First-principles data

compound  symmetry  system  measured  method  volume [Å³ per atom]
Al1 Ge1 Te2 Th2  Immm  -  -  r²SCAN  28
hexagonal MgB2  -  under 5 GPa  MgB2 (P6/mmm) at ambient pressure: volume = 9.68 Å³/atom (diffraction)  LDA  9
B6 Ta2 Zr1  P6/mmm  -  -  r²SCAN  9
ordered ZnS0.5Te0.5  P3m1  biaxially strained by -2% in the (0001) plane  -  PBE  24
Cl1 Na1  -  -  volume = 21.99 Å³/atom (293 K, diffraction)  PET-OMat-S (machine-learned potential)  23
Al1 B2 Li1  R3m  -  -  r²SCAN  11
Bi1 I1 Lu2 O4  Cmcm  -  -  PBE  17
ordered K2.5Na0.5OCl  Amm2  -  -  r²SCAN+rVV10  24
Al1 O8 Sc1 Ta2  Cm  -  -  r²SCAN  13
zinc-blende AlP  F-43m  -  -  PBE  21
Hf1 Sb1 Ti2  I-4  -  -  r²SCAN  20
ordered Sr0.5Ca0.5NiP  Aea2  -  -  r²SCAN  20
Li1 Mg1  Cmme  superlattice with 2/2 periodicity  -  PET-OMAD-S (machine-learned potential)  20
O6 Si1 Ta1 Y1  P-1  -  -  PBE  12
ZnSiN2  R3m  at 15 GPa  -  CHGNet 0.3.0+D3(BJ) (machine-learned potential)  10
Sc3InAlN5  Cm  +2.4% biaxial strain in the (100) plane  -  PBE  12
Mg1 O6 Sb2 Ti1  R3m  -  -  r²SCAN  13
rock-salt CaSe  Fm-3m  -  -  rSCAN  26
N1 W1 Zr1  P3m1  -  -  r²SCAN  14
L10 PdAg  P4/mmm  -  -  rVV10  17
Al1 As3 Ga2  I-4m2  -  -  PET-OMAD-S (machine-learned potential)  23
ceria (CeO2)  -  under 5 GPa  CeO2 (Fm-3m) at ambient pressure: volume = 13.19 Å³/atom (295 K, diffraction)  PET-OMat-S (machine-learned potential)  13
B1 Rh8  Cmcm  -  -  r²SCAN  13
Mn3 Ni1 S6  P-31c  -  -  r²SCAN  17
Pd  -  -  volume = 14.75 Å³/atom (diffraction)  EAM (force field)  15
Ca1 Sc2 Se4  R-3m  -  -  HSE06+D3  23
Cl1 K1  -  under 2 GPa  Cl1 K1 (Fm-3m) at ambient pressure: volume = 30.94 Å³/atom (diffraction)  r²SCAN+D3(BJ)  28
V4WRu3  Im-3m  -  -  r²SCAN+rVV10  14
O2 Si1  I-42d  -  O2 Si1 (P3221): volume = 12.58 Å³/atom (298 K, diffraction)  PBE  11
TiPdSb  F-43m  -  -  PBE  20
K2 Ni1 P2  Cmcm  -  volume = 24.76 Å³/atom (diffraction)  r²SCAN+rVV10  22
Ge1 Ta1 Tc2  Fm-3m  -  -  r²SCAN  15